DFT results

ScCrS3 [R-3, no. 148] | r2SCAN meta-GGA | ΔEf: -1.56 eV atom⁻¹
Ag2Co3F8 [C2/m] | r2SCAN+U | ΔEf: -1.94 eV atom⁻¹
Ti2WSi2 [P4/mbm] | r2SCAN meta-GGA | ΔEf: -0.70 eV atom⁻¹
Ba6Sb3IBr2 [C2/m] | r2SCAN+rVV10 | ΔEf: -1.75 eV atom⁻¹
CrFeIr6 [P4/mmm, no. 123] | r2SCAN meta-GGA | ΔEf: -0.16 eV atom⁻¹
Cs3Mn2Br7 [I4/mmm, no. 139] | r2SCAN+rVV10 | ΔEf: -1.68 eV atom⁻¹
TaFe3 [R3m, no. 160] | r2SCAN meta-GGA | ΔEf: -0.06 eV atom⁻¹
Na2O (sodium oxide) [P63mc, no. 186] | HSE06 hybrid DFT | ΔEf: -1.10 eV atom⁻¹; vs measured: Na2O (Fm-3m): formation enthalpy = -415.9 kJ/mol (298 K)
Ti3Au2Ga [P4/mmm, no. 123] | SG4 | ΔEf: -0.46 eV atom⁻¹
La3NiN3 [P4/mmm, no. 123] | MACE-MPA-0 (machine-learned potential) | ΔEf: -1.19 eV atom⁻¹
MnP-type platinum monogermanide [Pnma, no. 62] | DFT-LDA | ΔEf: -0.51 eV atom⁻¹; vs measured: formation enthalpy = -91 kJ/mol (by direct synthesis calorimetry)
LiCrVO4 [Imma] | r2SCAN+U | ΔEf: -2.44 eV atom⁻¹